DFT results

1. wurtzite MgS (P6_3mc, #186): vdW-DF-cx mh* (harmonic average over directions) 0.670 mₑ
2. rock-salt ZnO (Fm-3m), at 12 GPa: r2SCAN meta-GGA mh* (harmonic average over directions) 0.760 mₑ [expt.: ZnO (wurtzite, P63mc) at ambient pressure: hole mass 0.59 m_e (single value)]
3. CdHgZnTe3 (P3m1): SCAN mh* (harmonic average over directions) 0.081 mₑ
4. rutile SnO2 (P42/mnm): DFT (PBEsol) mh* (harmonic average over directions) 1.384 mₑ, Voigt–Reuss–Hill shear modulus 87.13 GPa, modulus of elasticity (Hill average) 226.8 GPa, C11 228.0 GPa, C12 161.5 GPa, C13 142.6 GPa [expt.: shear modulus 98 GPa (polycrystal, 293 K), Young's modulus 236 GPa (298 K), C11 261.7 GPa (single crystal), C12 177 GPa (single crystal, ultrasonic pulse superposition), C13 155.5 GPa (single crystal)]
5. tetragonal Sc2AlN3 (I4/mmm, #139), [001] axis strained by +4.5%, remaining dimensions unchanged: DFT-LDA (remark: doubtful: the gap is so narrow that the bands may be inverted) mh* (harmonic average over directions) 0.324 mₑ
6. monoclinic AlTaO4 (C2/m, #12), (001)-plane biaxial strain: -1%: DFT (PBEsol) (remark: doubtful) mh* (harmonic average over directions) 2.586 mₑ
7. orthorhombic W3MoSe6Te2 (Pmm2, #25), uniaxially strained by +2% along [001]: DFT-LDA mh* (harmonic average over directions) 0.983 mₑ
8. zinc-blende GaP (F-43m), at 0.5 GPa: DFT (PBEsol) mh* (harmonic average over directions) 0.208 mₑ, Voigt–Reuss–Hill shear modulus 53.30 GPa, modulus of elasticity (Hill average) 133.0 GPa, C11 137.3 GPa, C12 63.06 GPa [expt.: GaP (F-43m) at ambient pressure: hole mass 0.5 m_e (mean value), Young's modulus 140 GPa, C12 62.03 GPa; GaP (zincblende, F-43m): C11 141.2 GPa (single crystal, 300 K, n-type, 1-8e16 cm-3); GaP (zincblende, F-43m) at ambient pressure: shear modulus 58 GPa (isotropic polycrystal average)]
9. orthorhombic InI (Cmcm, #63), at 1 gigapascals: DFT (PBEsol) mh* (harmonic average over directions) 0.158 mₑ, Voigt–Reuss–Hill shear modulus 13.00 GPa, modulus of elasticity (Hill average) 33.58 GPa, Hill-averaged Poisson ratio 0.292, longitudinal acoustic velocity (polycrystalline average) 2.705 km/s
10. SiSe2 (Ibam), -3.6% uniaxial strain along [001], other dimensions held: r2SCAN+D3(BJ) mh* (harmonic average over directions) 1.289 mₑ, strain energy 11.96 meV/atom, tension-positive uniaxial stress -3.708 GPa
11. Sc2InYN4 (R-3m): DFT (PBEsol) mh* (harmonic average over directions) 0.403 mₑ
12. orthorhombic BaCaTi2O6 (Amm2, #38): RPBE mh* (harmonic average over directions) 1.421 mₑ
13. anatase TiO2 (I41/amd), at 7.5 GPa: DFT (PBEsol) mh* (harmonic average over directions) 1.369 mₑ, Voigt–Reuss–Hill shear modulus 59.87 GPa, modulus of elasticity (Hill average) 164.1 GPa, C11 431.4 GPa, C12 172.8 GPa [expt.: TiO2 (anatase, I41/amd) at ambient pressure: hole mass 0.8 m_e (298 K); TiO2 (phase not stated) at ambient pressure: Young's modulus 285 GPa (ceramic); TiO2 (tetragonal) at ambient pressure: shear modulus 113 GPa (293 K, polycrystal average from single-crystal data)]
14. orthorhombic SnGeO2 (Pmc2_1, #26): rev-vdW-DF2 mh* (harmonic average over directions) 0.576 mₑ
15. cubic antiperovskite Ca3NBi: r2SCAN+rVV10 mh* (harmonic average over directions) 0.162 mₑ
16. SrBe2N2 (I4/mcm): LAK (remark: doubtful) mh* (harmonic average over directions) 2.866 mₑ